DFT results

ZrTi₂NiIr₂Al₃ in Amm2 by r²SCAN => mean ε2 over 800–2500 nm (interband only, no Drude term) 36
Ca₂Sn₃Bi₃ in P6̄2m by r2SCAN+rVV10 => 400–700 nm absorption cross section per volume of a sphere in water in the small-particle limit 7.9 μm²/μm³, 700–1350 nm absorption cross section per volume of a sphere in water in the small-particle limit 3.0 μm²/μm³
rhabdophane-type YPO₄ by HSE06 => calculated minimum direct band gap 7.26 eV, calculated band gap with SOC 7.26 eV; vs measured: YPO4 (I41/amd): optical gap = 8.55 eV (powder, 7 K, exciton peak in VUV luminescence excitation spectrum)
Ac₃Si₂S₈I in C2/c, phosphorus-for-silicon substitution by HSE06 => (+/−) thermodynamic transition level above the valence band edge 2.64 eV, (+/−) thermodynamic transition level below the conduction band edge 1.37 eV, (−/3−) thermodynamic transition level above the valence band edge 3.35 eV, (−/3−) thermodynamic transition level below the conduction band edge 0.66 eV
Sb₂Se₃ in R3̄c by r2SCAN+rVV10 => distance between the nearest antimony and selenium atoms 2.78 Å
KPt₂S₃ in R3̄m, missing sulfur atom, at the chemical potential limit most favorable to the defect by r2SCAN with HSE06 band edges => energy of defect formation with the Fermi level at the gap centre 1.87 eV
Cs₂KRbAgAuP₂ in P1 by r²SCAN (remark: doubtful) => static dielectric constant κ 11.6
Na2UTeO7 in Ama2, holes by r2SCAN + spin-orbit coupling (remark: The holes are so heavy that they may hop rather than move in bands, which the calculation assumes) => Seebeck coefficient at 300 K and a carrier concentration of 1e+18 cm⁻³ 755 μV K⁻¹, Seebeck coefficient at 300 K and a carrier concentration of 1e+19 cm⁻³ 556 μV K⁻¹, Seebeck coefficient at 300 K and a carrier concentration of 1e+20 cm⁻³ 358 μV K⁻¹, Seebeck coefficient at 300 K and a carrier concentration of 1e+21 cm⁻³ 160 μV K⁻¹
a-Hf₃₀Si₈.₅O₃₀.₈N₃₀.₈ by r2SCAN+rVV10 (remark: a learned potential made the glass; this method failed its lab check; its conductivities tend to be low) => kAF (T = 300 K) 0.713 W/(m K), thermal diffusivity (300 K) 0.305 mm²/s
NiGe₂ in P4/mbm, (201) surface, ISPIN = 1 by r²SCAN => E_surf 0.89 J/m²
Cu₄TeS₃ in Pmn2₁ by r²SCAN => enthalpy of formation -0.21 eV per atom
La₅PtGa₂ in Pbam by r²SCAN => occupation n_5d per La atom 2.1, normalized first moment of the occupied La 5d projected density of states about EF -1.56 eV, occupation n_4f per La atom 0.1, normalized first moment of the occupied La 4f projected density of states about EF -1.35 eV, occupation n_5d per Pt atom 8.8, normalized first moment of the occupied Pt 5d projected density of states about EF -3.89 eV
MgSnS₃ in Pnma by vdW-DF2 (remark: doubtful: it relaxed to a cell whose proportions differ from the given one's by over 8%) => cell volume per atom 23.2 Å3/atom
Cu2Al2SeS3 in C2, interstitial H, in the growth that favours it most by r2SCAN with HSE06 band edges (remark: further charges may be stable) => energy of defect formation with the Fermi level at the gap centre 1.80 eV
C₁₂H₁₂Br₄CuN₂ in P1̄ by r2SCAN+D3(BJ)-ATM (remark: doubtful: it includes the strain energy of another functional's geometry) => enthalpy of formation -0.20 eV per atom
CrPt₂Sn₄ in R3̄m by r²SCAN => DOS(EF) (with SOC) 0.34 per eV per atom
chalcopyrite-type CuPN₂, uniaxial ε_[001] = -3.6%, ε⊥ = 0 by r²SCAN => lowest optical-branch frequency at the BZ center (negative for an imaginary mode) 119.4 cm^-1, mean electronic dielectric constant ε∞ 6.024, orientationally averaged refractive index in the long-wavelength limit 2.454, linear birefringence (e-ray index minus o-ray index) -0.052
TaNb₂Mo₃ in Pmma, neutral antisite tantalum on the niobium sublattice (next to 4 Mo and 4 Nb), supercell of 24 atoms by r²SCAN => DOS within ~0.4 eV of EF 0.726 states/eV per atom
SrCoHgGa2 in P4/mmm by SevenNet-0 (machine-learned potential) => cell volume per atom 22.2 Å3/atom
Sr2YMnS5 in Cmc21, at 300 K by r²SCAN => frequency at 50% cumulative lattice thermal conductivity for 100 nm grains 54 cm^-1, frequency at 90% cumulative lattice thermal conductivity for 100 nm grains 141 cm^-1
HoBi₂O₄Cl in P4/mmm, free holes by HSE06 => Seebeck coefficient at 300 K and a carrier concentration of 1e+18 cm⁻³ 562 μV K⁻¹, Seebeck coefficient at 300 K and a carrier concentration of 1e+19 cm⁻³ 364 μV K⁻¹, Seebeck coefficient at 300 K and a carrier concentration of 1e+20 cm⁻³ 178 μV K⁻¹, Seebeck coefficient at 300 K and a carrier concentration of 1e+21 cm⁻³ 65 μV K⁻¹
CaCoC in P4₂/mmc, double counting: fixed, bands: r2scan, kelvin: 600 by r2SCAN+DMFT at 600 K with a fixed double counting => DMFT magnetic-ion character of the band-edge states (lesser of the two edge values, 0 if there is no gap or a broad band defines it) 0.00 %
Ag₃SbS₄ in I4̄2m by r²SCAN => Fröhlich α (electrons) 0.227, electron polaron binding energy 5.8 meV, electron polaron effective mass 0.12 m_0, Fröhlich electron-phonon coupling parameter for holes 0.534, polaron binding energy Ep (holes) 14 meV, mean LO phonon frequency ωLO 25 meV
MnTi₄S₈ in C2/m by r²SCAN => bulk modulus K 53 GPa